DFT results

Formula  Space group  System  Method  Remark  Result  expt.
Zr3Se  I-4  -  r2SCAN  -  Zr 4d projected DOS at the Fermi level (states/eV per Zr atom) 0.81; Se 4p projected DOS at the Fermi level (states/eV per Se atom) 0.076  -
In2UTe3  C2/m  -  r2SCAN+rVV10  -  saturation magnetization 0.13 T; spin polarization at E$_F$ 13 %  -
tetragonal Li$_2$BaGeSe$_4$  I$\bar{4}$2m  -  r2SCAN+rVV10  -  theoretical E$_{gap}$ 1.7 eV  band gap 2.4 eV (powder)
monoclinic Mg$_3$Se$_2$S  Cc  -  r2SCAN  -  ρ 2.91 g/cm^3; energy relative to the most stable decomposition products 18 meV per atom; cohesive energy of the solid 3.71 eV per atom  -
La3P2  P-3m1  -  r2SCAN+rVV10  -  normalized volume derivative of the magnetic moment, (V/M)(dM/dV) -1.83; B 44.5 GPa  -
monoclinic Ti(PO$_4$)F  C2/c  conduction electrons  HSE06+SOC  -  Seebeck coefficient α for a doping density of 1e+18/cm³ at room temperature -675 uV/K; Seebeck coefficient α for a doping density of 1e+19/cm³ at room temperature -477 uV/K; Seebeck coefficient α for a doping density of 1e+20/cm³ at room temperature -283 uV/K; Seebeck coefficient α for a doping density of 1e+21/cm³ at room temperature -117 uV/K  -
cubic Sc$_2$Ru$_3$Sn$_5$  I$\bar{4}$3m  -  r2SCAN  -  L* 77; color coordinate a* -5; CIELAB b* (+ yellow, − blue) 1; CIE 1976 a,b chroma 5  -
β-silicon carbide  -  chlorine atom occupying a carbon lattice site (Cl$_{\mathrm{C}}$)  HSE06  further charges may be stable  no-phonon line energy for hole trapping by the defect in charge state +2 1.39 eV; lattice relaxation energy for hole capture by the +2 charge state 0.13 eV; PL band maximum ħω_max for radiative capture of a VBM hole in charge state +2 1.27 eV; spectral width of the emission at room temperature (h⁺ capture, initial q = +2) 0.19 eV  -
D019 MoCo$_3$  P6$_3$/mmc  temp. 300 K  r2SCAN  -  median mean free path (MFP) of heat-conducting phonons 25 nm; κ-weighted median phonon speed 2.3 km s⁻¹; median relaxation time τ of the heat carriers 12 ps  -
tetragonal Hf$_2$ON$_2$  I4/mmm  fluorine atom occupying an oxygen lattice site (F$_{\mathrm{O}}$)  r2SCAN with HSE06 band edges  -  (+/0) CTL below the CBM 0.04 eV  -
triclinic C$_{12}$H$_{13}$F$_3$N$_2$O$_5$  P1  -  r2SCAN+rVV10  -  C$_{45}$ 7.6 GPa; C$_{46}$ -2.6 GPa; C$_{56}$ -1.4 GPa  -
orthorhombic BaPdCl$_4$  Pbcn  -  r2SCAN  -  heat of formation -1.8 eV per atom  -